Simulation summary

r²SCAN gives samsonite (Ag₄MnSb₂S₆) a band-gap shift per unit pressure of -91.3 meV/GPa, a theoretical slope of Eg versus the natural logarithm of volume of 3.88 eV, a theoretical direct-gap volume deformation potential aV of 3.91 eV, a d(log moment)/d(log volume) of 0.08 and a bulk modulus B of 42.5 GPa.
r²SCAN gives MgZnS2 [P3m1] a band-gap shift per unit pressure of 62.7 meV/GPa, a theoretical slope of Eg versus the natural logarithm of volume of -4.23 eV, a theoretical direct-gap volume deformation potential aV of -4.23 eV and a bulk modulus B of 67.6 GPa.
r²SCAN predicts that Ge₃Si₂O(PO₄)₆ [P3̄1c, No. 163] has a band-gap shift per unit pressure of 97.8 meV/GPa, a theoretical slope of Eg versus the natural logarithm of volume of -7.69 eV, a theoretical direct-gap volume deformation potential aV of -7.69 eV and a bulk modulus B of 78.7 GPa.
r2SCAN+rVV10 predicts that Cs₂AgBiCl₆ double perovskite has a band-gap shift per unit pressure of -59.3 meV/GPa, a theoretical slope of Eg versus the natural logarithm of volume of 1.87 eV, a theoretical direct-gap volume deformation potential aV of 0.26 eV and a bulk modulus B of 31.6 GPa.
In experiments on VO2 (monoclinic M1, P21/c), the bulk modulus is 194 GPa (single crystal, 300 K, single-crystal XRD equation of state). r2SCAN+U predicts that VO2 [Pbca] has a band-gap shift per unit pressure of -17.5 meV/GPa, a theoretical slope of Eg versus the natural logarithm of volume of 3.74 eV, a theoretical direct-gap volume deformation potential aV of 3.74 eV, a d(log moment)/d(log volume) of 0.62 and a bulk modulus B of 214 GPa.
r²SCAN predicts that Rh₂O₃(II) has a band-gap shift per unit pressure of 9.9 meV/GPa, a theoretical slope of Eg versus the natural logarithm of volume of -2.61 eV, a theoretical direct-gap volume deformation potential aV of -2.67 eV and a bulk modulus B of 262 GPa.
r²SCAN predicts that SiPN₃ [P2₁, No. 4] has a band-gap shift per unit pressure of 54.0 meV/GPa, a theoretical slope of Eg versus the natural logarithm of volume of -7.77 eV, a theoretical direct-gap volume deformation potential aV of -6.38 eV and a bulk modulus B of 144 GPa.
r²SCAN predicts that La₃SnO₆ [R3̄, No. 148] has a band-gap shift per unit pressure of -30.1 meV/GPa, a theoretical slope of Eg versus the natural logarithm of volume of 3.51 eV, a theoretical direct-gap volume deformation potential aV of 2.72 eV and a bulk modulus B of 116 GPa.
r2SCAN+rVV10 gives C₄H₇InO₅ [Cmcm, No. 63] a band-gap shift per unit pressure of 76.7 meV/GPa, a theoretical slope of Eg versus the natural logarithm of volume of -0.94 eV, a theoretical direct-gap volume deformation potential aV of -0.93 eV and a bulk modulus B of 12.3 GPa.
r²SCAN gives YRhTeO₆ [P3̄1c, No. 163] a band-gap shift per unit pressure of 19.4 meV/GPa, a theoretical slope of Eg versus the natural logarithm of volume of -3.05 eV, a theoretical direct-gap volume deformation potential aV of -3.04 eV and a bulk modulus B of 157 GPa.
r²SCAN predicts that Sr₄LaO(BO₃)₃ [Cm, No. 8] has a band-gap shift per unit pressure of 53.2 meV/GPa, a theoretical slope of Eg versus the natural logarithm of volume of -4.87 eV, a theoretical direct-gap volume deformation potential aV of -4.87 eV and a bulk modulus B of 91.6 GPa.
r²SCAN gives LuY₇O₁₂ [I2₁2₁2₁, No. 24] a band-gap shift per unit pressure of 21.5 meV/GPa, a theoretical slope of Eg versus the natural logarithm of volume of -3.24 eV, a theoretical direct-gap volume deformation potential aV of -3.31 eV and a bulk modulus B of 151 GPa.
r2SCAN+rVV10 predicts that C2H5ClN6PbS [P21/c] has a band-gap shift per unit pressure of 0.1 meV/GPa, a theoretical slope of Eg versus the natural logarithm of volume of 0.00 eV, a theoretical direct-gap volume deformation potential aV of -0.03 eV and a bulk modulus B of 25.1 GPa.
r²SCAN predicts that HfZr₂Ni₄Sb₄ [I4̄2m, No. 121] has a band-gap shift per unit pressure of 2.1 meV/GPa, a theoretical slope of Eg versus the natural logarithm of volume of -0.25 eV, a theoretical direct-gap volume deformation potential aV of -0.09 eV and a bulk modulus B of 119 GPa.
r2SCAN+rVV10 predicts that C₁₄H₁₅Cl₂NS [P1̄, No. 2] has a band-gap shift per unit pressure of 14.5 meV/GPa, a theoretical slope of Eg versus the natural logarithm of volume of -0.17 eV, a theoretical direct-gap volume deformation potential aV of -0.34 eV and a bulk modulus B of 11.4 GPa.
r²SCAN gives Sr₄N₂Se [Cmcm, No. 63] a band-gap shift per unit pressure of 19.7 meV/GPa, a theoretical slope of Eg versus the natural logarithm of volume of -1.06 eV, a theoretical direct-gap volume deformation potential aV of -1.64 eV and a bulk modulus B of 53.7 GPa.
r²SCAN gives Co2Sn3Te3 [R-3] a band-gap shift per unit pressure of 24.2 meV/GPa, a theoretical slope of Eg versus the natural logarithm of volume of -1.93 eV, a theoretical direct-gap volume deformation potential aV of -2.31 eV and a bulk modulus B of 79.7 GPa.
r2SCAN+rVV10 gives Sr₂ZnSbP [P2₁/m, No. 11] a band-gap shift per unit pressure of -47.0 meV/GPa, a theoretical slope of Eg versus the natural logarithm of volume of 1.75 eV, a theoretical direct-gap volume deformation potential aV of 2.27 eV and a bulk modulus B of 37.2 GPa.
r2SCAN+rVV10 predicts that SrLaSe₂F [P4/nmm, No. 129] has a band-gap shift per unit pressure of -49.4 meV/GPa, a theoretical slope of Eg versus the natural logarithm of volume of 2.69 eV, a theoretical direct-gap volume deformation potential aV of 2.68 eV and a bulk modulus B of 54.3 GPa.
r2SCAN+rVV10 predicts that YAgP2S6 [P-31c] has a band-gap shift per unit pressure of -55.6 meV/GPa, a theoretical slope of Eg versus the natural logarithm of volume of 1.32 eV, a theoretical direct-gap volume deformation potential aV of 0.95 eV and a bulk modulus B of 23.7 GPa.
r2SCAN+U gives Na₄FeO₄ [P1̄, No. 2] a band-gap shift per unit pressure of 35.7 meV/GPa, a theoretical slope of Eg versus the natural logarithm of volume of -2.04 eV, a theoretical direct-gap volume deformation potential aV of -2.02 eV, a d(log moment)/d(log volume) of 0.10 and a bulk modulus B of 57.1 GPa.
r²SCAN gives Cs₂IrF₆ [P3̄m1, No. 164] a band-gap shift per unit pressure of -5.0 meV/GPa, a theoretical slope of Eg versus the natural logarithm of volume of 0.12 eV, a theoretical direct-gap volume deformation potential aV of 0.09 eV, a d(log moment)/d(log volume) of 0.03 and a bulk modulus B of 24.6 GPa.
r2SCAN+rVV10 gives MgCdSeS [P3m1, No. 156] a band-gap shift per unit pressure of 58.0 meV/GPa, a theoretical slope of Eg versus the natural logarithm of volume of -3.30 eV, a theoretical direct-gap volume deformation potential aV of -3.30 eV and a bulk modulus B of 56.8 GPa.
Measurements on In0.5Ga0.5Sb (alloy, F-43m) find a pressure slope of the gap of 160 meV/GPa. r2SCAN+rVV10 gives chalcopyrite In₀.₅Ga₀.₅Sb a band-gap shift per unit pressure of 135 meV/GPa, a theoretical slope of Eg versus the natural logarithm of volume of -6.86 eV, a theoretical direct-gap volume deformation potential aV of -6.86 eV and a bulk modulus B of 50.7 GPa.
r²SCAN gives NaScP₂O₇ [P2₁/c, No. 14] a band-gap shift per unit pressure of 69.1 meV/GPa, a theoretical slope of Eg versus the natural logarithm of volume of -4.16 eV, a theoretical direct-gap volume deformation potential aV of -4.01 eV and a bulk modulus B of 60.2 GPa.
r²SCAN predicts that Hf₂ON₂ [P1, No. 1] has a band-gap shift per unit pressure of -3.6 meV/GPa, a theoretical slope of Eg versus the natural logarithm of volume of 0.81 eV, a theoretical direct-gap volume deformation potential aV of 0.81 eV and a bulk modulus B of 226 GPa.
r2SCAN+rVV10 gives SnGe2S6 [C2/c] a band-gap shift per unit pressure of -18.4 meV/GPa, a theoretical slope of Eg versus the natural logarithm of volume of 0.46 eV, a theoretical direct-gap volume deformation potential aV of 1.31 eV and a bulk modulus B of 24.9 GPa.
r²SCAN predicts that Lu₂Cu₂O₅ [Pna2₁, No. 33] has a band-gap shift per unit pressure of 4.3 meV/GPa, a theoretical slope of Eg versus the natural logarithm of volume of -0.60 eV, a theoretical direct-gap volume deformation potential aV of -0.42 eV, a d(log moment)/d(log volume) of 0.08 and a bulk modulus B of 138 GPa.
r²SCAN predicts that LaGaOSe₂ [Pca2₁, No. 29] has a band-gap shift per unit pressure of -83.9 meV/GPa, a theoretical slope of Eg versus the natural logarithm of volume of 4.66 eV, a theoretical direct-gap volume deformation potential aV of 4.66 eV and a bulk modulus B of 55.5 GPa.
r2SCAN+rVV10 gives Cs₂Te₃ [Cmc2₁, No. 36] a band-gap shift per unit pressure of 1.9 meV/GPa, a theoretical slope of Eg versus the natural logarithm of volume of -0.03 eV and a bulk modulus B of 13.7 GPa.
r2SCAN+rVV10 predicts that C14H12O2Se [C2/c] has a band-gap shift per unit pressure of -102 meV/GPa, a theoretical slope of Eg versus the natural logarithm of volume of 1.38 eV, a theoretical direct-gap volume deformation potential aV of 0.72 eV and a bulk modulus B of 13.5 GPa.
r²SCAN gives La2SF4 [P42/mnm] a band-gap shift per unit pressure of 49.3 meV/GPa, a theoretical slope of Eg versus the natural logarithm of volume of -4.95 eV, a theoretical direct-gap volume deformation potential aV of -4.95 eV and a bulk modulus B of 100 GPa.